NaPb2BiCl8 (#10) / r²SCAN+rVV10 / energy above the ground-state hull 46 meV/atom / cohesive energy 3.15 eV per atom / volumetric mass density 4.31 g/cc / spin-orbit-corrected formation energy per atom -1.365 eV per atom
FeSbO4 (#65) / r²SCAN+U (remark: without LO-TO splitting) / highest optical phonon frequency at Γ 759 1/cm
La2Pt4CuSn3 (#115) / r²SCAN / avg. Im ε_inter for λ from 800 to 2500 nm 32
NiPdCuAl (I-4m2) / r²SCAN / magnitude of the Pd quadrupole coupling constant 83.7 MHz / highest Pd NQR frequency 25.1 MHz / V_zz at the Cu nucleus -1.91 ×10²¹ V/m² / quadrupole asymmetry parameter for copper 0.00 / magnitude of the Cu quadrupole coupling constant 10.1 MHz / highest Cu NQR frequency 5.07 MHz
Ba4SrIn5Sn (#187) / r²SCAN / abs. cross section per particle volume (small sphere in water, 400–700 nm) 17 μm²/μm³ / abs. cross section per particle volume (small sphere in water, 700–1350 nm) 4.5 μm²/μm³
KFeO2 (Pbca) / GGA-PBEsol / ΔE_f -1.5 eV per atom [lab value: formation enthalpy -1.79 eV/atom (298 K, thermochemical tables)]
CaV2B6 (#71) / r²SCAN / average Bader charge of Ca 1.35 e / average Bader charge of V 1.25 e / average Bader charge of B -0.64 e
ZnInAlTe4 (#82) / HSE06 / optical dielectric constant 7.69 / n 2.77 / birefringence 0.002 / sub-bandgap reflectance 0.221 / electronic dipole polarizability 37.0 Å³ per formula unit
Mg2AlO2(BO3) (#55) / r²SCAN (remark: without LO-TO splitting) / highest optical phonon frequency at Γ 1414 1/cm
Mn2V4O9 (#15) / HSE06 / magnitude of the largest Mn magnetic moment within atomic spheres 4.04 μB / magnitude of the largest V magnetic moment within atomic spheres 1.38 μB
HfNbFeSi2 (C2/m) / r²SCAN / 5d-projected electron count per Hf site in the occupied bands 3.2 / E_F-referenced center of mass of the occupied Hf 5d partial DOS -3.00 eV / 4d-projected electron count per Nb site in the occupied bands 4.4 / E_F-referenced center of mass of the occupied Nb 4d partial DOS -2.39 eV / 3d-projected electron count per Fe site in the occupied bands 7.0 / E_F-referenced center of mass of the occupied Fe 3d partial DOS -2.09 eV
Y2Mn5Co12 (#166) / r²SCAN+SOC / magnetic polarization J (spin only) 1.64 T